Calculated properties

When WC-type ZrTe is calculated with r2SCAN (remark: doubtful), the D(E) averaged from about 0.2 eV below to about 0.2 eV above EF is 0.150 states/eV per atom.
When rhombohedral BAlP₂ (R3m, no. 160) is calculated with PBEsol, the min. optical phonon freq. at Γ (imag. as negative) is 128.4 cm^-1, the orientation-averaged phonon thermal conductivity at 300 K is 61.24 W/(m·K), the basal-plane (⊥ c) lattice thermal conductivity at T = 300 K is 62.60 W/(m·K), the κph ∥ c at 300 K is 58.52 W/(m·K) and the mean phonon thermal conductivity κph at 300 K, excluding phonon-isotope scattering is 62.09 W/(m·K).
We ran vdW-DF-cx on rhombohedral SnPb₂Br₆ (R3̄m, no. 166) and found that its mean atomic volume is 34.7 Å³ per atom.
When ZrSn2PtSe8 (P2/m) is calculated with r²SCAN+D3(BJ), the hole effective mass (harmonic mean over directions) is 0.496 m0.
When the Pb_Zr defect in rhombohedral Zr₂CSe (R3̄m, no. 166) (sublattice concentration 1/14) is calculated with AM05 (remark: doubtful: it includes the strain energy of another functional's geometry), the ΔE_sub is 4.69 eV.
When trigonal ScGeSbO₆ (P321, no. 150) is calculated with r2SCAN, the density is 5.68 g/cm^3, the energy relative to competing phases is -12 meV per atom and the atomization energy per atom is 5.38 eV/atom.
When rhombohedral CuCs₅As₂ (R3̄m, no. 166) is calculated with r²SCAN+rVV10, the density is 4.84 g/cm^3 and the atomization energy per atom is 2.24 eV/atom.
We ran HSE06 on cubic Sn₂MgF₆ (Fm3̄m, no. 225) and found that its calculated VBM–CBM gap is 4.13 eV.
We ran PBEsol on wurtzite Si₀.₅Ge₀.₅ (P6₃mc, no. 186) (+2.4% equibiaxial strain in (0001)) and found that its Voigt–Reuss–Hill shear modulus is 52.66 GPa, its polycrystalline Young's modulus (Hill) is 125.2 GPa, its C11 is 140.0 GPa, its C12 is 30.20 GPa, its C13 is 22.95 GPa and its C33 is 173.4 GPa.
We ran VASP (HSE06, coarse mesh) on GaSb at −1.2% strain and found that its radiative recombination rate constant B is 2.68 10⁻¹⁰ cm³/s, its base-10 logarithm of the direct electron Auger coefficient is -31.75 cm⁶/s, its log₁₀ Cp (direct Auger) is -28.10 cm⁶/s and its energy of the lowest X or L valley above the Γ valley is 0.101 eV.
When tetragonal PbMgTm (I4/mmm, no. 139) is calculated with r2SCAN, the E_form is -0.51 eV/atom.
When rhombohedral Sc₄Ba₃O₉ (R3̄, no. 148) is calculated with r2SCAN, the E_form is -3.53 eV/atom.
We ran r2SCAN on LuMnGa (Amm2) and found that its density is 8.57 g/cm^3, its atomization energy per atom is 3.95 eV/atom and its density of states at the Fermi level is 0.37 per eV per atom.
When arsenic-doped ZnTe with a dopant concentration of 10^18.3 cm⁻³, annealed at 500 °C after growth at 1000 °C, an anion share of 0.45 and a hydrogen partial pressure of 10^−1 bar is calculated with HSE (33% exact exchange) defect energies in mass action, the base-10 logarithm of the hole concentration per cm³ is 18.13.
When monoclinic AuPtSe₃ (P2/m, no. 10) is calculated with r²SCAN+rVV10, the density is 8.59 g/cm^3, the energy relative to competing phases is 34 meV per atom, the atomization energy per atom is 3.88 eV/atom and the density of states at the Fermi level is 0.02 per eV per atom.
We ran vdW-DF3-opt2 on orthorhombic ErCl₃ (Cmcm, no. 63) and found that its density is 4.96 g/cm^3 and its energy relative to competing phases is -485 meV per atom. Measurements on ErCl3 (C2/m) find a density of 3.77 g/cm³.
When KSm2CuSe4 (Cmcm) is calculated with r2SCAN, the E_form is -1.77 eV/atom.
We ran PET-MAD-S 1.6 (machine-learned potential) on hexagonal RuVNbC (P6̄m2, no. 187) (remark: without LO-TO splitting) and found that its highest optical phonon frequency at Γ is 635 cm^-1.
We ran r²SCAN+rVV10 on BaHfCl6 (R-3) and found that its highest Γ-point phonon frequency without LO–TO splitting is 336 cm^-1, its frequency of the most intense Raman mode in the 120–400 cm⁻¹ range is 174 cm^-1, its differential Raman cross-section per unit volume of the most intense peak between 120 and 400 cm⁻¹ is 160.7 10⁻⁹ per cm and steradian, its combined scattering efficiency of all Raman peaks from 120 to 400 cm⁻¹ (longitudinal optical phonons omitted) is 318.1 10⁻⁹ per cm and steradian and its fraction of the full spectrum's integrated Raman intensity due to the strongest line from 120 to 400 cm⁻¹ is 48 %.
We ran PBE on TiTa2Ru3 (P4/mmm) and found that its D(E) averaged from about 0.2 eV below to about 0.2 eV above EF is 0.901 states/eV per atom.
We ran r²SCAN+U on FePO4 (P1) and found that its magnetic moment is 0.00 μB/atom.
We ran r2SCAN on monoclinic InFe₂O₄ (C2/m, no. 12) and found that its ferroelectric double-well depth is 0.0 meV per atom and its energy barrier for polarization reversal is 0.0 meV per atom.
We ran PBEsol0 on cubic GaP (+1.5% equibiaxial strain in (001)) and found that its calculated lowest direct bandgap is 3.220 eV. As measured, unstrained GaP (F-43m) has a smallest direct gap of 2.78 eV (298 K, at zone centre).
When monoclinic LiMgCN₅ (P2₁/m, no. 11) is calculated with r2SCAN, the E_form is -0.46 eV/atom.
We ran PBEsol on KICl2 (R-3m) and found that its min. optical phonon freq. at Γ (imag. as negative) is 18.72 cm^-1, its average ε∞ is 3.507, its direction-averaged n(0) is 1.873 and its birefringence (ne − no) is 0.526.
When rhombohedral Y₂GeI₂ (R3̄m, no. 166) is calculated with rev-vdW-DF2, the magnetic moment is 0.00 μB/atom.
When L12 Al₃Sc is calculated with PBEsol, the bulk resistivity at room temperature is 6.3 micro-ohm cm.
We ran rev-vdW-DF2 on rhombohedral PbCsF₃ (R3c, no. 161) and found that its mean atomic volume is 22.3 Å³ per atom. Experiment gives it a volume of 21.84 Å³/atom (diffraction).
We ran r2SCAN on KZnSb (P63/mmc) and found that its density is 4.02 g/cm^3, its energy relative to competing phases is -107 meV per atom and its atomization energy per atom is 2.15 eV/atom.
When trigonal MoAlScO₆ (P321, no. 150) is calculated with r²SCAN+U, the mean atomic volume is 10.6 Å³ per atom.
When NaCl-type CaTe is calculated with LDA, the incompressibility is 44 GPa. In the lab, it shows a bulk modulus of 42 GPa (rock-salt).
When Ba2AuO2Br (R-3m) is calculated with r²SCAN+rVV10, the density is 6.08 g/cm^3 and the atomization energy per atom is 4.79 eV/atom.